DFT results

[r²SCAN] V₃GeC (Cmcm): volume = 12 Å³/atom
[GGA-PBE] LuTeCl (P2₁/m): volume = 37 Å³/atom
[LDA] MnBi₂Te₄ (R-3m): volume = 30 Å³/atom [observed: volume = 31.69 Å³/atom (diffraction)]
[r²SCAN] SrPt₉Sb₂P₃ (P6₃/mmc): volume = 19 Å³/atom
[r²SCAN] Au4In3Sn5 (P-43m): volume = 25 Å³/atom
[r²SCAN+rVV10] barium hexafluorosilicate (R-3m): volume = 13 Å³/atom [observed: volume = 13.08 Å³/atom (diffraction)]
[GGA-PBEsol] T2-MgAl₂C₂ (P-3m1), under uniaxial strain of -1% in the [11-20] direction: volume = 11 Å³/atom [observed: unstrained MgAl2C2 (P-3m1): volume = 11.49 Å³/atom (298 K, diffraction)]
[r²SCAN+rVV10] V2Ga4Ge (P4/mbm): volume = 15 Å³/atom
[r²SCAN] CaLa₃V₄O₁₂ (P-42m): volume = 12 Å³/atom
[r²SCAN] Cs2PbNiBr6 (P-6m2): volume = 37 Å³/atom
[r²SCAN] ZrNb3 (Fm-3m): volume = 19 Å³/atom
[r²SCAN+rVV10] NaAgIn₂Se₄ (I-4): volume = 29 Å³/atom
[r²SCAN+U] KMoCl₃ (C2/c): volume = 29 Å³/atom
[LDA] BAlP₂ (R3m): volume = 16 Å³/atom
[r²SCAN] NaHF2 (R-3m): volume = 11 Å³/atom [observed: volume = 11.98 Å³/atom (diffraction)]
[r²SCAN] Be₄Ti₂N₅ (R-3m): volume = 8 Å³/atom
[r²SCAN+rVV10] Mg4ZnTe5 (I-4): volume = 32 Å³/atom
[GGA-PBEsol] TaW2 (I4/mmm): volume = 16 Å³/atom
[r²SCAN] HfNb₃Ga₂C₂ (P3m1): volume = 15 Å³/atom
[r²SCAN] Tm2AlGe2 (P4/mbm): volume = 20 Å³/atom
[r²SCAN+rVV10] Cs2RbYCl6 (Fm-3m): volume = 36 Å³/atom
[r²SCAN] K₂AlSi (P4/nmm): volume = 40 Å³/atom
[r²SCAN] La2Ru2Al (Immm): volume = 22 Å³/atom
[r²SCAN+rVV10] rock-salt RbI (Fm-3m): volume = 49 Å³/atom [observed: volume = 49.21 Å³/atom (diffraction)]